Calculated properties

PtTiSi2(100) surface [Pmn21, #31], 6.0 Å thick film by r2SCAN meta-GGA -> mean distance to the nearest neighbour 2.491 Å, distance between the film's outermost nuclei 4.268 Å, shortest distance between two atoms 2.433 Å
Fe2RhPd [I4/mmm] by r2SCAN meta-GGA -> root-mean-square Fermi velocity 2.68 10⁵ m/s, excess of the majority spin's squared plasma frequency over the minority's 0.0 eV²
ThPt2 [I4/mmm] by r2SCAN meta-GGA -> formation energy -1.3 eV/atom
MoCaF6 [P4/mnc, #128] by r2SCAN+U (remark: the magnetic order is undecided) -> largest atomic moment 1.10 μB, magnetisation 0.16 T, lead of parallel spins over the best other order 0.0 meV per magnetic atom
NbCsO3 [Pbcm, #57] by r2SCAN meta-GGA -> volume 21 Å³/atom [observed: NbCsO3 (P21/c): volume 18.67 Å³/atom (diffraction)]
MnBaPF [P4/nmm, #129] by r2SCAN meta-GGA -> density 4.87 g/cm³, energy above competing phases -18 meV/atom, cohesive energy 4.63 eV/atom
W2S3Te [Pmn21], sheet, 3 layers by PBE+D3(BJ) -> cleavage energy 0.7 J/m2
IrO2 [P42/mnm, #136], 3 GPa by DFT (PBEsol) -> density of states within about 0.2 eV of the Fermi level 0.460 states/eV per atom, Drude plasma energy (mean over directions) 3.999 eV, Drude plasma energy (in the basal plane) 4.316 eV, Drude plasma energy (along c) 3.275 eV, resistivity times mean free path, ρλ (mean over directions) 11.73 10⁻¹⁶ Ω m², resistivity times mean free path, ρλ (in the basal plane) 10.49 10⁻¹⁶ Ω m²
NaBa2GdTe4 [I4/mmm] by r2SCAN+rVV10 -> density 5.23 g/cm³, energy above competing phases 94 meV/atom, cohesive energy 4.22 eV/atom
quartz (SiO2) [P3121, #152], (0001) in-plane biaxial strain of -1% by DFT (PBEsol) -> electron effective mass 0.49 m_e [observed: SiO2 (amorphous): electron mass 0.5 m_e (film, tunnelling effective mass, thermally grown thin oxide, Fowler-Nordheim tunnelling)]
Al2GaP2Sb [P3m1, #156] by PET-OMat-S (machine-learned potential) -> volume 24 Å³/atom
Na3SeO3F [R3m, #160] by r2SCAN meta-GGA (remark: without LO-TO splitting) -> highest zone-center phonon 825 cm-1